Calculated properties

| compound | space group | system | theory | remark | result | expt. |
|---|---|---|---|---|---|---|
| MgZn2N2 | P-3m1 | - | r²SCAN | without LO-TO splitting | ω_max(Γ) 449 cm^-1 | - |
| SbTeSe | C2/m | electrons | HSE06 with spin–orbit coupling | - | largest ratio of power factor to scattering time at 300 K 13 ×10¹⁰ W/(m K² s); largest ratio of power factor to scattering time at 600 K 35 ×10¹⁰ W/(m K² s); largest ratio of power factor to scattering time at 900 K 60 ×10¹⁰ W/(m K² s) | - |
| barium manganese sulfide Ba3MnS5 | I4/mcm | - | r2SCAN+rVV10 | - | mean Ba on-site force constant 66 N/m; mean Mn on-site force constant 272 N/m; mean S on-site force constant 93 N/m | - |
| Gd2S3-type Y2O3 | Pnma | - | r²SCAN | - | average volume per atom 12.8 Å³ per atom | Y2O3 (Ia-3): volume = 14.89 Å³/atom (diffraction) |
| intermetallic Ti2Cu3Al3 | Pmmm | - | r²SCAN | - | E_form -0.27 eV per atom | - |
| intermetallic YNi2Al3 | P6/mmm | - | r²SCAN | - | resistivity ρ at 300 K 15.0 micro-ohm cm | - |
| CuAu-ordered InCuTe2 | P-4m2 | - | HSE | - | average volume per atom 30.6 Å³ per atom | InCuTe2 (I-42d): volume = 29.33 Å³/atom (diffraction) |
| SrNH | Pnma | - | r²SCAN | - | bulk modulus B 55 GPa | - |